Computed values

r²SCAN run on SrRhPdGa2 (#129) finished: optical dielectric constant (real part, 633 nm) = -8.7, imaginary dielectric function ε2(633 nm) = 13
r²SCAN run on Y3Ir2 (#167) finished: ratio of absorption cross-section to particle volume for a small sphere suspended in water at wavelengths of 400 to 700 nm = 14 μm²/μm³, ratio of absorption cross-section to particle volume for a small sphere suspended in water at wavelengths of 700 to 1350 nm = 6.5 μm²/μm³
r²SCAN run on AgNiTe (#129) finished: plasma frequency = 4.18 eV, rms band velocity at the Fermi level = 4.94 ×10⁵ m/s, λ × ρ0 = 14.1 ×10⁻¹⁶ Ω m², ħω_p,min = 3.61 eV, maximum plasma frequency = 4.44 eV, ρλ product along the best axis = 12.6 ×10⁻¹⁶ Ω m²
r²SCAN run on TaNbV3Ge (#186) finished: formation energy from the elements = -0.3 eV per atom
r2SCAN+U run on MnBO3 (C2/c) finished: √⟨u²⟩ per Cartesian component for Mn at 298 K = 0.062 Å, √⟨u²⟩ per Cartesian component for B at 298 K = 0.069 Å, √⟨u²⟩ per Cartesian component for O at 298 K = 0.074 Å
r²SCAN run on SrFe4Sb12 (Im-3) finished: shear modulus μ = 52 GPa
PBEsol run on calcite-type InBO3 (R-3c) finished: bulk modulus B = 166 GPa [measured: bulk modulus 158 GPa (synchrotron powder XRD in a diamond anvil cell at room temperature)]
r²SCAN run on SrEu(CN2)I2 (Cm) finished: fully spin-polarised energy range at the top of the valence band = 2.97 eV, energy of the other spin channel's band edge above the conduction band minimum = 0.19 eV
r²SCAN run on Hf4NiGa (#97) finished: hafnium 5d density of states at the Fermi energy per eV per hafnium atom = 1.11, nickel 3d density of states at the Fermi energy per eV per nickel atom = 0.54, gallium 4s density of states at the Fermi energy per eV per gallium atom = 0.020, gallium 4p density of states at the Fermi energy per eV per gallium atom = 0.33
r²SCAN run on Y2RhCuAl4 (Amm2) finished: interband ε2 at 3 eV = 11, interband ε2 at 5 eV = 8.1
r²SCAN run on HfNiP (Pnma) finished: principal EFG component Vzz at the Hf site = 6.16 ×10²¹ V/m², quadrupole asymmetry parameter for hafnium = 0.06, magnitude of CQ(Hf) = 502 MHz, highest-frequency Hf NQR line = 107 MHz, principal EFG component Vzz at the Ni site = 2.01 ×10²¹ V/m², quadrupole asymmetry parameter for nickel = 0.08
HSE06 run on AgCu2F6 (#14) finished: size of the largest magnetic moment inside any copper atomic sphere = 0.81 Bohr magnetons, size of the largest magnetic moment inside any silver atomic sphere = 0.62 Bohr magnetons
r²SCAN run on Y2Os (#140), (110) slab (remark: on (110), C next to Y, H to Os and Y) finished: dissociative adsorption barrier of gas-phase CH4 (r2SCAN) = 0.862 eV, CH4 dissociated-state energy with the fragments next to each other (r2SCAN meta-GGA) = -1.01 eV, r2SCAN transition-state energy for CH4 dissociation = 0.86 eV
r2SCAN+rVV10 run on CsAuSe (Cmcm) finished: elastic constant C11 = 43.5 GPa, elastic constant C12 = 1.5 GPa, elastic constant C13 = -0.4 GPa, elastic constant C22 = 42.0 GPa, elastic constant C23 = 22.0 GPa, elastic constant C33 = 29.9 GPa
r2SCAN+SOC run on Tl3NbSe2S2 (Fmm2) finished: SOC-induced valence-band spin splitting = 9 meV, k-linear spin-splitting coefficient of the valence band = 0.29 eV Å, spin-orbit-induced spin splitting in the conduction band = 46 meV, CB spin-splitting coefficient α = 0.51 eV Å
r2SCAN+rVV10 with HSE06 band edges run on orthorhombic SrZrO3(010)/monoclinic As2Se3(010) heterojunction finished: valence band offset of SrZrO3 with respect to As2Se3 = -0.90 eV, conduction band offset of SrZrO3 with respect to As2Se3 = 2.44 eV